1. MgBaTe₂ [R-3m]: optB88-vdW E_f -1.40 eV/atom
2. Sn₂CdBeSb₄ [I-42m]: PBEsol E_f 0.03 eV/atom
3. HfTeH2 [R-3m]: HSE06+D3(BJ) E_f -0.67 eV/atom
4. AlCuSSe [I2₁2₁2₁]: r2SCAN+D3(BJ)-ATM+SOC (remark: doubtful: it includes the strain energy of another functional's geometry) E_f -0.87 eV/atom
5. A15 GaCr₃: r2SCAN+D3 E_f 0.00 eV/atom [experiment: formation enthalpy -47.1 kJ/mol, or -0.122 eV per atom (by high-temperature direct synthesis calorimetry)]
6. Pu₃PbRb₂O₁₂ [P-1]: r2SCAN+U E_f -2.29 eV/atom
7. VMgO₂ [C2/m]: HSE06 E_f -2.65 eV/atom
8. Ag₄SiCSe₆ [Pm]: r2SCAN E_f 0.03 eV/atom